In experiments on As1 K1 Se2 (P1), the volume is 30.79 Å³/atom (diffraction). optB88-vdW predicts that As1 K1 Se2 in Cc, monoclinic has a volume per atom of 30.8 A^3/atom. SG4 predicts that In1 S1 Sc2 in P6_3/mmc, hexagonal has a volume per atom of 20.3 A^3/atom. r2SCAN gives In2 O5 Pb1 in Cmcm, orthorhombic a volume per atom of 14.9 A^3/atom. HSE06 gives GeSi in Iba2 a volume per atom of 19.5 A^3/atom. r2SCAN gives Al2 Au1 Sc1 in Cmcm, orthorhombic a volume per atom of 17.8 A^3/atom. r2SCAN gives Nb3PSe3 in P63/m a volume per atom of 21.1 A^3/atom. Experiment gives Ag8SnSe6 (Pmn21) a volume of 22.80 Å³/atom (diffraction). PBE0 gives orthorhombic Ag8SnSe6 (remark: it relaxed far from the starting structure) a volume per atom of 23.6 A^3/atom. r2SCAN predicts that O6 Rh1 Tl3 in R-3, rhombohedral has a volume per atom of 13.9 A^3/atom.